fluorite calcium fluoride; HSE; calculated electronic band gap: 9.53 eV [expt.: band gap 12.6 eV]
Cs2Cu2TiSe4 (space group P42/mcm), at 0.5 GPa; r2SCANh; calculated electronic band gap: 2.16 eV
La3YO4F4 (space group P-43m); HSE; calculated electronic band gap: 5.93 eV
LaTeCl (space group P4/nmm); HSE06+D3; calculated electronic band gap: 1.04 eV
tantalum phosphide (space group I41md), at 8 GPa; GGA-PBEsol; calculated electronic band gap: 0.00 eV [expt.: TaP (I41md) at ambient pressure: band gap 0 eV (metallic, no gap)]
TiWN (space group R3m); GGA-PBE; calculated electronic band gap: 0.00 eV
TiVF6 (space group R-3); r2SCAN+rVV10; calculated electronic band gap: 0.44 eV
alpha-lithium aluminate (space group R-3m), start: r²SCAN; GW (G0W0@r2SCAN); calculated electronic band gap: 10.20 eV
Tl3SbTe3 (space group P1); evGW0; calculated electronic band gap: 0.87 eV
Sn2MgLi6 (space group P-3m1); r²SCAN; calculated electronic band gap: 0.00 eV
InLu3Ge4O14 (space group R-3m); r²SCAN; calculated electronic band gap: 3.22 eV
hexagonal lanthanum oxysulfide, at 8 GPa; HSE06@PBE; calculated electronic band gap: 4.51 eV
BaHf(BO3)2 (space group R-3); HSE; calculated electronic band gap: 6.60 eV
InGaBAs3 (space group Imm2); r²SCAN; calculated electronic band gap: 0.29 eV
AlTi2 (space group P-6m2); r²SCAN; calculated electronic band gap: 0.00 eV
gamma-silver iodide; HSE03; calculated electronic band gap: 2.28 eV [expt.: band gap 2.8 eV (zincblende)]